Calculated properties

Q: What does DFT-LDA give for NbRuSb half-Heusler?
A: The computed smallest direct gap is 1.372 eV.

Task: estimate the GGA-PBE result for cubic Cu<sub>3</sub>Co<sub>4</sub>O<sub>12</sub> (Im-3, No. 204).
Answer: calculated density 5.72 g cm⁻³, signed distance to the hull of all other phases (positive above) 89 meV/atom, energy of cohesion 4.27 eV per atom and density of states at the Fermi energy 0.70 per eV per atom

Task: estimate the PET-OMat-S (machine-learned potential) result for antifluorite magnesium silicide (+3% uniaxial strain parallel to [001]).
Answer: total energy per atom referenced to zero strain 6.642 meV/atom and stress along the uniaxial loading direction (positive for tension) 3.120 GPa

Q: What does the learned potential PET-MAD, at its own relaxed structure and not DFT's give for hexagonal ordered Mg<sub>0.5</sub>Zn<sub>0.5</sub>Ir<sub>3</sub> (P-6m2, No. 187)?
A: The mean atomic volume of the MLFF-optimized structure is 14.30 Å3/atom, the E<sub>f</sub> (MLIP energies, MLIP-relaxed geometries) is -0.084 eV per atom and the formation energy with respect to competing phases, with relaxations and energies from the same ML interatomic potential is 108 meV/atom.

Task: estimate the r²SCAN+U result for rhombohedral CdCoTc<sub>2</sub>O<sub>6</sub> (R-3, No. 148).
Answer: volume per atom 11.6 Å3/atom

Q: What does r²SCAN+rVV10 give for a nanosheet of monoclinic WMoS<sub>2</sub>Se<sub>2</sub> (Pm, No. 6) (thickness 1 layer)?
A: The cleavage energy is 0.37 J m⁻².

Task: estimate the r²SCAN result for tetragonal Ti<sub>3</sub>Fe<sub>9</sub>Si<sub>4</sub> (I4/mmm, No. 139).
Answer: calculated density 7.10 g cm⁻³, signed distance to the hull of all other phases (positive above) 44 meV/atom, energy of cohesion 5.07 eV per atom and density of states at the Fermi energy 0.27 per eV per atom

Task: estimate the GGA-PBE result for PaMn2P2 (Pnma).
Answer: net magnetic moment μ 0.00 Bohr magnetons per atom

Task: estimate the r²SCAN result for rhombohedral Cs<sub>2</sub>SnGeBr<sub>6</sub> (R3m, No. 160).
Answer: high-frequency relative permittivity 6.20

Q: What does r²SCAN+rVV10 give for hexagonal TaMoAs<sub>2</sub>Cl<sub>2</sub> (P-6m2, No. 187)?
A: The N(E) within ~0.2 eV of E<sub>F</sub> is 0.608 states/eV per atom.

Task: estimate the r²SCAN result for Mg2TcRuB2 (F222).
Answer: calculated density 5.62 g cm⁻³, signed distance to the hull of all other phases (positive above) 143 meV/atom, energy of cohesion 4.90 eV per atom and density of states at the Fermi energy 0.32 per eV per atom

Task: estimate the r²SCAN result for Tl₂NaRhF₆ (Fm3̄m, No. 225).
Answer: calculated density 7.091 g cm⁻³, mean NN distance 2.218 Å, lattice constant a 8.470 Å and ⟨d⟩ from the Tl site to its 12 NNs 2.997 Å
In experiments on Tl2NaRhF6 (Fm-3m), the density is 7 g/cm³ (elpasolite, powder) and a = 8.526 Å (elpasolite, powder).

Task: estimate the GGA-PBEsol result for a neutral In interstitial (In<sub>i</sub>) in rhombohedral InGaO<sub>3</sub> (R-3, No. 148) (40-atom supercell).
Answer: greatest distance moved by any host atom 0.525 Å

Task: estimate the r²SCAN result for monoclinic RbCr<sub>5</sub>Te<sub>6</sub>Se<sub>2</sub> (C2/m, No. 12).
Answer: effective electron mass m<sub>n</sub>* in the direction of lowest mass 1.13 m₀, heaviest principal electron mass 13.07 m₀, m*<sub>DOS</sub>,e 2.05 m₀, energy separation to the next conduction band at the CBM 0.23 eV, minimum energy separation to the next conduction band for states near the CBM 0.09 eV and hole effective mass in the lightest direction 0.54 m₀

Q: What does VASP (PBE) give for the Ca center in a 400 nm layer of Ga<sub>14</sub>In<sub>22</sub>N<sub>36</sub> doped at 1·10¹⁷ cm⁻³?
A: The defect level position above E<sub>v</sub> is 0.1232 eV, the log10 SRH carrier lifetime is -3.01 s, the voltage at open circuit is 1.14 V and the PV efficiency is 20.7 %.

Task: estimate the r²SCAN result for RbZrS2 (P63/mmc).
Answer: calculated density 4.22 g cm⁻³, energy of cohesion 4.81 eV per atom and density of states at the Fermi energy 0.42 per eV per atom

Task: estimate the r²SCAN result for tetragonal TaCoNiAl (P4mm, No. 99).
Answer: volume per atom 12.7 Å3/atom

Q: What does GGA-PBEsol give for cubic ordered Sr<sub>0.75</sub>Ca<sub>0.25</sub>F<sub>2</sub> (Pm-3m, No. 221)?
A: The volume per atom is 15.3 Å3/atom.

Q: What does PET-OMAD-S (machine-learned potential) give for tetragonal NbAs (niobium arsenide) (I4<sub>1</sub>md, No. 109)?
A: The C<sub>44</sub> is 76.70 GPa, the Voigt-Reuss-Hill Poisson ratio ν<sub>VRH</sub> is 0.290, the polycrystalline P-wave velocity is 5.618 km s⁻¹, the speed of sound (shear waves, polycrystal) is 3.053 km s⁻¹ and the Θ<sub>D</sub> (elastic) is 392.8 K.
Experimentally, it has a Debye temperature of 450 K (Weyl semimetal phase, single crystal, calorimetric, thermal relaxation calorimetry).

Task: estimate the r²SCAN result for cubic LiAcH<sub>3</sub> (Pm-3m, No. 221).
Answer: volume per atom 12.1 Å3/atom

Q: What does a hybrid's calculation of manganese's light (HSE06 ΔSCF on r²SCAN+U's structure, scaled to measurement) give for cubic KTlZn<sub>2</sub>F<sub>6</sub> (Fm-3m, No. 225)?
A: The E<sub>em</sub>(Mn²⁺) is 2.20 eV.

Q: What does r²SCAN give for monoclinic Cs<sub>3</sub>BP<sub>2</sub> (C2/c, No. 15)?
A: The calculated density is 3.36 g cm⁻³, the signed distance to the hull of all other phases (positive above) is 28 meV/atom and the energy of cohesion is 3.05 eV per atom.
As measured, Cs3BP2 (monoclinic) has a density of 3.548 g/cm³ (single crystal, X-ray density).

Task: estimate the r²SCAN result for monoclinic BiTaO<sub>4</sub> (bismuth tantalate) (C2/c, No. 15).
Answer: calculated density 9.53 g cm⁻³, signed distance to the hull of all other phases (positive above) 40 meV/atom and energy of cohesion 5.99 eV per atom
Measurements on BiTaO4 (phase not stated) find a density of 9.149 g/cm³ (from XRD lattice parameters).

Task: estimate the r²SCAN+rVV10 result for tetragonal KSr<sub>2</sub>Cl<sub>5</sub> (I4/mcm, No. 140).
Answer: volume per atom 26.8 Å3/atom

Task: estimate the HSEsol result for K2BaGeSe4 (I-42m).
Answer: net magnetic moment μ 0.00 Bohr magnetons per atom

Q: What does r²SCAN give for La4Bi2O6(SO4)Se2 (Pc)?
A: The enthalpy of formation is -2.55 eV per atom.

Q: What does r²SCAN give for orthorhombic KAuS<sub>2</sub> (Cmcm, No. 63)?
A: The calculated density is 4.00 g cm⁻³, the signed distance to the hull of all other phases (positive above) is 41 meV/atom and the energy of cohesion is 3.21 eV per atom.

Q: What does r²SCAN give for orthorhombic LiPdSb (Cmcm, No. 63)?
A: The calculated density is 6.77 g cm⁻³, the signed distance to the hull of all other phases (positive above) is 26 meV/atom and the density of states at the Fermi energy is 0.11 per eV per atom.

Q: What does r²SCAN give for cubic LiMn<sub>3</sub>N (Pm-3m, No. 221)?
A: The computed energy band gap is 0.00 eV.

Q: What does r²SCAN+rVV10 give for orthorhombic BaFeON (I2<sub>1</sub>2<sub>1</sub>2<sub>1</sub>, No. 24)?
A: The net magnetic moment μ is 0.00 Bohr magnetons per atom.

Q: What does r²SCAN give for CsCl-type ruthenium aluminide?
A: The lattice constant a is 2.983 Å, the calculated density is 8.013 g cm⁻³, the mean NN distance is 2.583 Å and the mean interatomic distance between aluminum and its 8 nearest neighbouring atoms is 2.583 Å.
Measurements on it find a = 2.992 Å (diffraction) and a density of 7.87 g/cm³ (CsCl type (B2), theoretical density).

Q: What does r²SCAN give for orthorhombic SrPtRh<sub>2</sub>O<sub>6</sub> (Cmcm, No. 63)?
A: The net magnetic moment μ is 0.00 Bohr magnetons per atom.